Calculated properties

| compound | space group | case | functional | volume per atom [Å3/atom] | experiment |
|---|---|---|---|---|---|
| Ti$_3$SO$_5$ | #157 | - | HSE06+D3 | 14.1 | - |
| Pu$_2$Cl$_3$F | #12 | - | r2SCAN+U | 25.9 | - |
| Y3MnGa3Ge2 | P-62m | - | r2SCAN | 19.8 | - |
| Sc$_5$SiSe$_4$S | #12 | -2% biaxial strain in the (001) plane | PET-OMAD-S (machine-learned potential) | 20.2 | - |
| Al$_5$ScN$_6$ | #157 | - | PET-OMAD-S (machine-learned potential) | 11.0 | - |
| B2 ZrRu | #221 | - | PET-OMat-S (machine-learned potential) | 17.5 | volume = 17.21 Å³/atom (diffraction) |
| famatinite (Cu$_3$SbS$_4$) | - | - | r2SCAN+D4 | 19.1 | volume = 19.55 Å³/atom (diffraction) |
| Cd$_2$Si$_2$BiAs$_3$ | #5 | - | r2SCAN | 26.1 | - |
| Ca$_6$As$_2$PBr$_3$ | #12 | - | r2SCAN+rVV10 | 27.4 | - |
| InTi$_3$N | #63 | - | r2SCAN | 15.0 | - |
| Pt$_2$HfLaGe$_2$ | #164 | - | HSE06 | 19.9 | - |
| NiV$_3$Sb$_5$ | #69 | - | r2SCAN+rVV10 | 19.7 | - |